Calculated properties

- CaCu6Sb4 [P-6]: r²SCAN CIELAB lightness L* 79, colour parameter a* 2, CIE b* 3, C*ab 3
- tetragonal NH4TlCl4 [I41/a, No. 88]: r2SCAN+rVV10 energy above the convex hull 0.0 meV atom⁻¹, cohesive energy Ec 2.98 eV/atom, crystal density 3.27 g/cm³, energy of formation including the spin-orbit interaction -0.798 eV/atom
- MnIr3 [P-6m2], Cu substituting for Mn, 1 in 9: SevenNet-0 (machine-learned potential) substitution energy E_sub 1.1 eV
- Ca3SeO6 [R-3], at 600 K: r²SCAN phonon frequency below which 50% of the heat is carried for a grain size of 100 nm 83 1/cm, phonon frequency below which 90% of the heat is carried for a grain size of 100 nm 182 1/cm
- gamma′-Co4N, +3% biaxial strain parallel to (111), zero out-of-plane strain: r2SCAN+rVV10 electronic DOS in a window of about ±0.2 eV centered on the Fermi energy 0.906 states/eV per atom, degree of spin polarisation around EF -79.72 %, largest local spin magnetic moment μ_spin 2.120 μ_B, strain energy per atom 26.50 meV atom⁻¹, mean in-plane normal stress in the tension-positive convention 13.18 GPa; vs observed: Co4N (Pm-3m): ordered moment = 1.43 μB (film, for Co, 300 K, XMCD)
- orthorhombic Ca3PbH2 [Cmcm, No. 63], electron carriers: HSE06 + spin-orbit coupling highest power factor normalised by the relaxation time at 300 K 3.1 ×10¹⁰ W/(m K² s), highest power factor normalised by the relaxation time at 600 K 8.3 ×10¹⁰ W/(m K² s), highest power factor normalised by the relaxation time at 900 K 14 ×10¹⁰ W/(m K² s)
- cubic HfW2O8, holes in the valence band: r2SCAN + spin-orbit coupling (remark: The holes are so heavy that they may hop rather than move in bands, which the calculation assumes) Seebeck coefficient at 600 K and a carrier concentration of 1e+18 cm⁻³ 799 μV K⁻¹, Seebeck coefficient at 600 K and a carrier concentration of 1e+19 cm⁻³ 601 μV K⁻¹, Seebeck coefficient at 600 K and a carrier concentration of 1e+20 cm⁻³ 402 μV K⁻¹, Seebeck coefficient at 600 K and a carrier concentration of 1e+21 cm⁻³ 201 μV K⁻¹
- CuPt-type PdAg: r²SCAN B0 142 GPa
- orthorhombic LaGaO3: r²SCAN elastic shear modulus 89.0 GPa, elastic modulus 229 GPa, Poisson's ratio 0.29, crystal density 7.21 g/cm³, hydrostatic bulk modulus 178 GPa, elastic anisotropy (universal index) 0.14; vs observed: density = 7.208 g/cm³ (perovskite, from unit-cell volume), bulk modulus = 172 GPa (isothermal equation of state from diffraction to 2.2 GPa)
- orthorhombic HfTaB3 [Cmcm, No. 63]: r2SCAN+rVV10 net magnetization 0.0 μB/atom
- orthorhombic SrDy2CuO5 [Pnma, No. 62]: r2SCAN+U 5d-projected electron count per Dy site in the occupied bands 1.3, occupied Dy 5d band center relative to the valence band maximum -2.82 eV, 3d-projected electron count per Cu site in the occupied bands 9.2, occupied Cu 3d band center relative to the valence band maximum -3.55 eV, 2p-projected electron count per O site in the occupied bands 5.0, occupied O 2p band center relative to the valence band maximum -2.07 eV
- monoclinic TlMnTiTe3 [P21/m, No. 11]: r2SCAN+rVV10 valence-band separation Ev1 − Ev2 within the VBM spin channel 0.00 eV
- monoclinic LaMoO4 [C2/c, No. 15]: r2SCAN+U dω/dP of the highest-frequency phonon 3.4 cm-1/GPa, mode Grüneisen parameter γ of the highest optical phonon 0.56, γ_min for phonon modes with ω ≥ 50 cm-1 -0.07, bulk modulus of elasticity 129 GPa
- hexagonal LuCo3B2 [P6/mmm, No. 191]: r²SCAN mean atoms-in-molecules (AIM) basin volume for Lu 12.7 Å3, mean atoms-in-molecules (AIM) basin volume for Co 11.2 Å3, mean atoms-in-molecules (AIM) basin volume for B 8.3 Å3
- tetragonal ordered Sn0.5Si2.5N4 [I-4, No. 82], keeping the GeSi5N8 lattice: HSE theoretical Eg 5.1 eV
- monoclinic TlGaI4 [P21/c, No. 14], (100) surface plane, 2 I termination above Tl: r2SCAN+rVV10 surface formation energy 0.1 J/m2